Reported measurements

## UOF4 (R3m, hexagonal axes, Z = 9, diffraction)
Experimental results
volume of the unit cell: 840.2 Å³

## Gd2Si2O7 (Pna21, 44 atoms per cell, diffraction)
Experimental results
volume of the unit cell: 586.1 Å³

## Tm4InNi2Ge4 (C2/m, 22 atoms per cell, 293 K, diffraction)
Experimental results
volume of the unit cell: 419.4 Å³

## GdFe2 (Fd-3m, Z = 8, X-ray diffraction)
Experimental results
volume of the unit cell: 405.2 Å³

## Na4I2O (I4/mmm, Z = 2, diffraction)
Experimental results
volume of the unit cell: 345.4 Å³

## FeCu2GeS4 (I-42m, Z = 2, diffraction)
Experimental results
volume of the unit cell: 298 Å³

## Na2UW2O10 (P-1, 30 atoms per cell, diffraction)
Experimental results
volume of the unit cell: 406 Å³

## Bi3SbO7 (P-1, Z = 2, diffraction)
Experimental results
volume of the unit cell: 327.3 Å³

## H6C6NCl (Pnma, Z = 4, 120 K, diffraction)
Experimental results
volume of the unit cell: 571.7 Å³

## Os(NO)(NH3)4Cl3 (I4mm, 44 atoms per cell)
Experimental results
volume of the unit cell: 460.6 Å³

## VB (Cmcm, Z = 4, polycrystal, X-ray diffraction)
Experimental results
volume of the unit cell: 73.12 Å³

## SiC (3C zincblende, F-43m, Z = 4, 300 K)
Experimental results
volume of the unit cell: 85.18 Å³